Simulation summary

Pd₃AuB (space group #38)
functional: r²SCAN
volume: 14 Å³ per atom

CsNb4Cl11 (space group Pmma)
functional: r²SCAN
hole mass (along a): 1.2 m_e
hole mass (along c): 14 m_e
hole mass (along b): 21 m_e

In₂ZrSe₃ (space group #11), (201̄)-oriented surface
functional: r²SCAN
surface energy: 0.1 J/m²

Sc₁₄HfNb (space group #38)
functional: r²SCAN
net moment: 0.4 μB per atom

Ce₂RhIn₈ (space group #123)
functional: r²SCAN
log moment slope with log volume: 0.55
hydrostatic bulk modulus: 66.3 GPa
experimental value: bulk modulus 71.4 GPa (tetragonal Ho2CoGa8 type, powder, 295 K, high-pressure x-ray diffraction)

C2/c Cu6Sn5(001) on Cmcm YGe(001)
functional: r²SCAN+rVV10
work of separation: 1.91 J/m²
shortest distance across: 2.29 Å
contact potential: 1.18 eV

luzonite-type InGa₃P₄, interchange of one Ga atom and one In atom, charge: 0
functional: r²SCAN
energy to exchange two nearby atoms: -0.13 eV

NbNi4 (space group R-3m)
functional: BEEF-vdW
energy of formation: 0.1 eV per atom